cubic KAlO2 | r2SCAN (remark: without LO-TO splitting) | highest zone-center phonon: 973 cm-1
Mg3NF3 (Pm-3m), +2.4% biaxial strain parallel to (111) | PET-OMAD-S (machine-learned potential) (remark: without LO-TO splitting) | highest zone-center phonon: 570 cm-1
α-CaF2 | PBEsol (remark: without LO-TO splitting) | highest zone-center phonon: 319 cm-1 [experiment: highest zone-centre phonon = 323 cm⁻¹ (fluorite, single crystal, 300 K, Raman spectroscopy)]
HfZrN2 (P-6m2) | PET-OMAD-S (machine-learned potential) (remark: without LO-TO splitting) | highest zone-center phonon: 636 cm-1
AgAl3 (Pm-3m) | PET-OMAD-S (machine-learned potential) (remark: without LO-TO splitting) | highest zone-center phonon: 274 cm-1
ordered PdGe0.5Si0.5 (P4/mmm) | PET-OMat-S (machine-learned potential) (remark: without LO-TO splitting) | highest zone-center phonon: 281 cm-1
YAs (Fm-3m), in the unit cell of YSb | r2SCAN (remark: without LO-TO splitting) | highest zone-center phonon: 101 cm-1
hexagonal LiO (P63/mmc), +1.5% biaxial strain in the (11-20) plane | PBEsol (remark: without LO-TO splitting) | highest zone-center phonon: 821 cm-1 [experiment: unstrained LiO (P63/mmc): highest zone-centre phonon = 788 cm⁻¹ (powder, Raman)]
Ba2N (R-3m), (0001) plane strained biaxially by +3%, remaining dimensions unchanged | PBEsol (remark: without LO-TO splitting) | highest zone-center phonon: 301 cm-1
TiTaGe2 (P4/mmm) | PBEsol (remark: without LO-TO splitting) | highest zone-center phonon: 257 cm-1
GaAl2N3 (I-4m2) | PBEsol (remark: without LO-TO splitting) | highest zone-center phonon: 766 cm-1
ordered In0.5Al0.5N (P3m1) | PBEsol (remark: without LO-TO splitting) | highest zone-center phonon: 707 cm-1
cubic BaF2 (Fm-3m) | PBEsol (remark: without LO-TO splitting) | highest zone-center phonon: 245 cm-1 [experiment: highest zone-centre phonon = 240.9 cm⁻¹ (fluorite, single crystal, 300 K, Raman spectroscopy)]
As4Te3S3 (P21) | r2SCAN (remark: without LO-TO splitting) | highest zone-center phonon: 369 cm-1
Li3ClF6 (Cm) | HSE06 (remark: without LO-TO splitting) | highest zone-center phonon: 710 cm-1
ordered Sr0.5Ca0.5NbO3 (P4/mmm) | MACE-MPA-0 (machine-learned potential) (remark: without LO-TO splitting) | highest zone-center phonon: 653 cm-1
Zr2TaNbN4 (P-6m2) | PBEsol (remark: without LO-TO splitting) | highest zone-center phonon: 662 cm-1
delafossite CuInO2 (R-3m), at a pressure of 1.5 GPa | PBEsol (remark: without LO-TO splitting) | highest zone-center phonon: 670 cm-1 [experiment: CuInO2 (3-layer polytype, R-3m) at ambient pressure: highest zone-centre phonon = 678 cm⁻¹ (powder, Raman)]
TiZr2N3 (I4/mmm) | PET-OMAD-S (machine-learned potential) (remark: without LO-TO splitting) | highest zone-center phonon: 616 cm-1
cubic Li3Bi | PET-OMAD-S (machine-learned potential) (remark: without LO-TO splitting) | highest zone-center phonon: 321 cm-1
LuPaO4 (R-3m) | r2SCAN (remark: without LO-TO splitting) | highest zone-center phonon: 625 cm-1
TaNbC (P3m1) | PBEsol (remark: without LO-TO splitting) | highest zone-center phonon: 650 cm-1
wolframite-type ScTaO4 (P2/c) | r2SCAN+rVV10 (remark: without LO-TO splitting) | highest zone-center phonon: 837 cm-1
Zr2Mo2CN (I-4m2) | MACE-MPA-0 (machine-learned potential) (remark: without LO-TO splitting) | highest zone-center phonon: 593 cm-1
BaAlGeH (P3m1) | PBE+D3(BJ) (remark: without LO-TO splitting) | highest zone-center phonon: 1271 cm-1 [experiment: highest zone-centre phonon = 1250 cm⁻¹ (powder, infrared and inelastic neutron scattering)]
B2 MgAg (Pm-3m), +1.5% biaxial strain in the (001) plane | PBEsol (remark: doubtful: the k-mesh, or the interpolation on it, may be too coarse; without LO-TO splitting) | highest zone-center phonon: 206 cm-1
ordered Sn0.5Si0.5F3 (P3) | r2SCAN (remark: without LO-TO splitting) | highest zone-center phonon: 719 cm-1
breithauptite (NiSb), +3% axial strain along [0001] at fixed cross-section | SevenNet-l3i5 (machine-learned potential) (remark: without LO-TO splitting) | highest zone-center phonon: 202 cm-1
AsPO4 (P21) | HSE06 (remark: without LO-TO splitting) | highest zone-center phonon: 1179 cm-1
LuWN3 (Pna21) | r2SCAN+rVV10 (remark: without LO-TO splitting) | highest zone-center phonon: 966 cm-1
Ta2VMoC2 (P3m1) | PBEsol (remark: without LO-TO splitting) | highest zone-center phonon: 689 cm-1
Pt2Si (I4/mmm) | r2SCAN (remark: without LO-TO splitting) | highest zone-center phonon: 333 cm-1